- eitelite Na2MgC2O6: RPBE isotropic shear modulus 27.1 GPa, Young's modulus (isotropic average) 68.3 GPa, isotropic transverse contraction ratio 0.261, c11 140 GPa, c12 36.2 GPa, c13 11.0 GPa
- AlB2-type magnesium diboride: r2SCAN0 isotropic shear modulus 133 GPa, Young's modulus (isotropic average) 310 GPa, isotropic transverse contraction ratio 0.167, c11 449 GPa, c12 61.1 GPa, c13 25.6 GPa; vs lab value: shear modulus 115.6 GPa (polycrystal, 295 K, resonant ultrasound spectroscopy), Young's modulus 273.5 GPa (ceramic, resonant ultrasound spectroscopy), Poisson's ratio 0.183 (ceramic, resonant ultrasound spectroscopy)
- K2SO4 [Pnma]: HSE06 hybrid DFT isotropic shear modulus 14.0 GPa, Young's modulus (isotropic average) 36.1 GPa, isotropic transverse contraction ratio 0.291, c11 51.9 GPa, c12 19.2 GPa, c13 17.9 GPa; vs lab value: shear modulus 17.4 GPa, Young's modulus 44.1 GPa, Poisson's ratio 0.27
- scandium orthoaluminate perovskite: r2SCANh isotropic shear modulus 135 GPa, Young's modulus (isotropic average) 341 GPa, isotropic transverse contraction ratio 0.258, c11 473 GPa, c12 163 GPa, c13 143 GPa; vs lab value: shear modulus 140 GPa (perovskite, isotropic aggregate value)